{"compound": "ScAgAlSn", "space_group": "Pmmm", "system": "in the unit cell of ScAgGaSn", "method": "PET-OMat-S (machine-learned potential)", "remark": "without LO-TO splitting", "top optical phonon [cm-1]": 255}
{"compound": "HfTi₄VN₆", "space_group": "P4/mmm", "method": "PET-OMAD-S (machine-learned potential)", "remark": "without LO-TO splitting", "top optical phonon [cm-1]": 645}
{"compound": "HfAuCu₄", "space_group": "F4̄3m", "system": "+2% (001) biaxial strain", "method": "GGA-PBEsol", "remark": "without LO-TO splitting", "top optical phonon [cm-1]": 332}
{"compound": "α-cristobalite silicon dioxide", "system": "+2% axial strain in the [001] direction", "method": "r²SCAN", "remark": "without LO-TO splitting", "top optical phonon [cm-1]": 1208, "experimental value": "unstrained SiO2 (P41212): highest zone-centre phonon 1196 cm⁻¹ (powder, infrared spectroscopy)"}
{"compound": "Y2Se3", "space_group": "C2/m", "system": "+3% biaxial strain in the (001) plane, other dimensions held", "method": "PET-OMat-S (machine-learned potential)", "remark": "without LO-TO splitting", "top optical phonon [cm-1]": 204}
{"compound": "L21 GdCu₂In", "method": "PET-OMat-S (machine-learned potential)", "remark": "without LO-TO splitting", "top optical phonon [cm-1]": 153}
{"compound": "NbZr2TiN2", "space_group": "Amm2", "method": "SevenNet-0 (machine-learned potential)", "remark": "without LO-TO splitting", "top optical phonon [cm-1]": 548}
{"compound": "BaGd₂PtO₅", "space_group": "P4/mbm", "method": "r²SCAN", "remark": "without LO-TO splitting", "top optical phonon [cm-1]": 725}
{"compound": "GeSi₃", "space_group": "I4̄2d", "method": "Tersoff (force field)", "remark": "without LO-TO splitting", "top optical phonon [cm-1]": 526, "experimental value": "Si0.75Ge0.25 (diamond-type random alloy, Fd-3m): highest zone-centre phonon 502 cm⁻¹ (film, 300 K, Raman scattering)"}
{"compound": "V₅Se₄", "space_group": "C2/m", "method": "r²SCAN", "remark": "without LO-TO splitting", "top optical phonon [cm-1]": 311}
{"compound": "CaMoSiO₅", "space_group": "C2/c", "method": "r2SCAN+U", "remark": "without LO-TO splitting", "top optical phonon [cm-1]": 923}
{"compound": "VPd₅As", "space_group": "P4/mmm", "method": "PET-OMat-S (machine-learned potential)", "remark": "without LO-TO splitting", "top optical phonon [cm-1]": 244}
{"compound": "MoRh₂", "space_group": "I4/mmm", "method": "GGA-PBEsol", "remark": "without LO-TO splitting", "top optical phonon [cm-1]": 246}
{"compound": "Sn3SiGe4", "space_group": "Cm", "system": "-1.5% uniaxial strain along [001]", "method": "PET-OMat-S (machine-learned potential)", "remark": "without LO-TO splitting", "top optical phonon [cm-1]": 321}
{"compound": "NiSnF₆", "space_group": "R3̄", "system": "-3% axial strain in the [0001] direction", "method": "HSE", "remark": "without LO-TO splitting", "top optical phonon [cm-1]": 641}
{"compound": "AlGeO3", "space_group": "P-31m", "method": "r²SCAN", "remark": "without LO-TO splitting", "top optical phonon [cm-1]": 821}
{"compound": "Sn₂GeSiO₈", "space_group": "C2/m", "method": "r²SCAN", "remark": "without LO-TO splitting", "top optical phonon [cm-1]": 833}
{"compound": "Ta₃W₅", "space_group": "Im3̄m", "method": "PET-MAD-S 1.6 (machine-learned potential)", "remark": "without LO-TO splitting", "top optical phonon [cm-1]": 181}
{"compound": "Sb2S3", "space_group": "P21/m", "method": "r2SCAN+rVV10", "remark": "has imaginary modes; without LO-TO splitting", "top optical phonon [cm-1]": 337}
{"compound": "C₅₀H₆₀N₄S₂", "space_group": "P1̄", "method": "r2SCAN+D3(BJ)", "remark": "without LO-TO splitting", "top optical phonon [cm-1]": 3200}
{"compound": "IrNiGe", "space_group": "P4/nmm", "method": "SevenNet-0 (machine-learned potential)", "remark": "doubtful: it relaxed to a cell whose proportions differ from the given one's by over 8%; without LO-TO splitting", "top optical phonon [cm-1]": 341}
{"compound": "LaHfNbO6", "space_group": "P-31c", "system": "-1% biaxial strain in the (0001) plane", "method": "r²SCAN", "remark": "without LO-TO splitting", "top optical phonon [cm-1]": 727}
{"compound": "Na₃AlP₂", "space_group": "Ibam", "method": "r²SCAN", "remark": "without LO-TO splitting", "top optical phonon [cm-1]": 409}
{"compound": "MgAuZn₂Se₄", "space_group": "I4̄2m", "method": "GGA-PBEsol", "remark": "without LO-TO splitting", "top optical phonon [cm-1]": 286}